First-principles data

Cu$_{3}$Au(111) deposited on Ta$_{2}$C(01−11) / r2SCAN+rVV10 / reversible work per unit area to separate the interface into two free surfaces 3.14 J m⁻² / interfacial work of adhesion (bounded above by 2γ of the metal) 3.14 J m⁻² / contact angle (CA) 22 deg / interfacial distance 2.03 Å
triclinic CAS2 (space group #2) / r²SCAN / theoretical E$_{g}$ 5.52 eV
Mg2Pd3Sn2 (space group R3m) / r²SCAN / mean Mg Bader volume 6.0 Å³ / mean Pd Bader volume 23.1 Å³ / mean Sn Bader volume 23.8 Å³
rock-salt europium monotelluride (space group #225) / optB88-vdW / effective isotropic shear modulus μ 25.0 GPa / orientation-averaged Young's modulus 61.1 GPa / isotropic Poisson's ratio 0.224 / elastic constant C$_{11}$ 100 GPa / elastic constant C$_{12}$ 5.2 GPa / elastic constant C$_{13}$ 5.2 GPa; vs experiment: C11 = 93.6 GPa (77.6 K), C12 = 6.7 GPa (single crystal, 77.6 K, ultrasonic velocities)
rhombohedral Mg$_{3}$MoO$_{6}$ (space group #146) / r2SCAN+rVV10 / ε$_{s}$ 16.7
trigonal BaTiTeO$_{6}$ (space group #163) / r²SCAN / isochoric specific heat capacity (298 K) 0.409 J/(g K)
orthorhombic LuOsB$_{4}$ (space group #55) / r²SCAN / Lu 5d orbital occupancy per atom 2.1 / centre of gravity of the occupied Lu 5d states with respect to the Fermi energy -4.91 eV / Lu 4f orbital occupancy per atom 14 / centre of gravity of the occupied Lu 4f states with respect to the Fermi energy -4.84 eV / Os 5d orbital occupancy per atom 6.7 / centre of gravity of the occupied Os 5d states with respect to the Fermi energy -3.90 eV
orthorhombic Ba$_{2}$MgSnS$_{5}$ (space group #36) / r2SCAN+rVV10 / hole effective mass along a 1.7 m0 / m$_{h}$* along c 2.6 m0 / m$_{h}$* (∥ b) 13 m0
cubic CaRh (space group #221), elements: metals / r²SCAN / formation energy of the most stable exchange antisite pair 1.19 eV
Bi2Se3 on HfNBr / r2SCAN+rVV10 / binding energy between the layers 13.27 meV/Å² / interlayer distance 3.439 Å
monoclinic MgHf$_{2}$Zr$_{3}$N$_{6}$ (space group #12) / r²SCAN / shear modulus μ 170 GPa / elastic modulus 417 GPa / Poisson ratio 0.22 / volumetric mass density 8.79 g/cm3 / bulk modulus of elasticity 250 GPa / universal elastic anisotropy index 0.11
tetragonal lithium iron arsenide (space group #129) / r²SCAN (remark: without LO-TO splitting) / highest Γ-point phonon frequency 331 cm^-1; vs experiment: highest zone-centre phonon = 328 cm⁻¹ (tetragonal 111-type, single crystal, 300 K, polarised Raman scattering)
tetragonal Mg$_{2}$GeSiN$_{4}$ (space group #82) / r²SCAN / cell volume per atom 11.1 Å³/atom
magnesite (MgCO3) (space group R-3c) / optB88-vdW / lattice constant a 4.664 Å / lattice constant c 14.990 Å; vs experiment: a = 4.62, c = 14.99 Å (magnesite)
gallium monophosphide, Si–H complex (Si$_{\mathrm{Ga}}$–H$_{\mathrm{i}}$) / HSE06 / E$_{b}$ for Fermi energy at the valence band edge (positive if bound) -0.31 eV / E$_{b}$ for Fermi energy at mid-gap (positive if bound) 0.76 eV / E$_{b}$ for Fermi energy at the conduction band edge (positive if bound) 1.11 eV / E$_{b}$ for neutral defects (positive if bound) 2.39 eV
trigonal GeSi$_{2}$ (space group #164), +3% equibiaxial strain in (0001) / r²SCAN / lattice constant a 4.013 Å / lattice constant c 9.437 Å / volumetric mass density 3.250 g/cm3 / mean nearest-neighbour (NN) spacing 2.390 Å / shortest Ge–X distance (X in the first shell) 2.411 Å / d$_{max}$ from Ge to its first coordination shell 2.442 Å